How well do first-principles methods describe Na2O (Fm-3m)?

Density. In the lab it is 2.39 g/cm³ (fluorite, X-ray) and 2.36 g/cm³. Calculations give 2.5 g/cm³ with SCAN, 2.48 g/cm³ with r2SCAN+U, 2.356 g/cm³ with DFT-PBE, 2.5 g/cm³ with r2SCAN+rVV10, 2.48 g/cm³ with DFT (r2SCAN), 2.435 g/cm³ with DFT-PBEsol, 2.5 g/cm³ with r2SCANh, 2.41 g/cm³ with rev-vdW-DF2, 2.54 g/cm³ with r2SCAN0, 2.65 g/cm³ with HSE06+D3, 2.53 g/cm³ with HSEsol and 2.46 g/cm³ with hybrid DFT (HSE06).

Lattice constant a. Measurements give 5.55 Å (295 K), 5.56 Å (cF12) and 5.561 Å (antifluorite). Calculations give 5.48 Å with SCAN, 5.455 Å with r2SCAN0, 5.529 Å with DFT-PBEsol, 5.577 Å with vdW-DF-cx, 5.594 Å with DFT-PBE, 5.677 Å with revPBE, 5.612 Å with BLYP, 5.405 Å with DFT (LDA), 5.49 Å with DFT (r2SCAN), 5.459 Å with HSEsol, 5.508 Å with hybrid DFT (HSE06), 5.56 Å with revTPSS, 5.505 Å with PBE0 and 5.564 Å with AM05.

Bulk modulus. In the lab it is 55.6 GPa (synchrotron powder X-ray diffraction in a diamond anvil cell). Calculations give 45.33 GPa with DFT-PBE, 53 GPa with DFT (r2SCAN), 48.59 GPa with DFT-PBEsol, 53 GPa with r2SCAN+U, 57.59 GPa with DFT (LDA) and 49.1 GPa with PET-OMAD-S (machine-learned potential).

Heat capacity at 300 K. In the lab it is 69.1 J/(mol K) (heat capacity, 298 K). Calculations give 69.21 J/(K mol Na2O) with DFT-PBEsol, 69.42 J/(K mol Na2O) with PET-OMAD-S (machine-learned potential), 67.8 J/(K mol Na2O) with DFT (LDA), 68.7 J/(K mol Na2O) with r2SCAN+U, quasi-harmonic to first order, at constant pressure, with the electrons' part, if any and 69.81 J/(K mol Na2O) with DFT-PBE.

Volume. Experiment gives 14.25 Å³/atom (diffraction). Calculations give 13.93 Å³/atom with hybrid DFT (HSE06), 13.79 Å³/atom with PET-MAD (a learned potential that was trained on r2SCAN), at its own relaxed structure and not DFT's, 13.9 Å³/atom with PBE0, 13.5 Å³/atom with r2SCAN+D3, 14.6 Å³/atom with vdW-DF2, 14.11 Å³/atom with the RPA on the volume (on PBEsol's orbitals), 14.59 Å³/atom with DFT-PBE, 14.26 Å³/atom with rVV10, 14.18 Å³/atom with optB86b-vdW, 14.35 Å³/atom with AM05, 13.26 Å³/atom with DFT (LDA), 13.85 Å³/atom with DFT (r2SCAN), 14.79 Å³/atom with BEEF-vdW and 14.09 Å³/atom with DFT-PBEsol.

Cohesive energy. Measurements give 210.3 kcal/mol, or 3.04 eV per atom. Calculations give 3.09 eV/atom with r2SCAN+rVV10, 2.92 eV/atom with RPA, on the r2SCAN structure, 3.06 eV/atom with AFQMC, on the r2SCAN structure, 3.02 eV/atom with DFT (r2SCAN), 3.04 eV/atom with diffusion Monte Carlo on cohesion (with LDA's fixed nodes), 2.92 eV/atom with the RPA on formation and cohesion (on r2SCAN's orbitals), 3.02 eV/atom with diffusion Monte Carlo, on the r2SCAN structure, 2.96 eV/atom with DFT-PBE and 3.062 eV/atom with AFQMC on cohesion (with the RPA's size correction).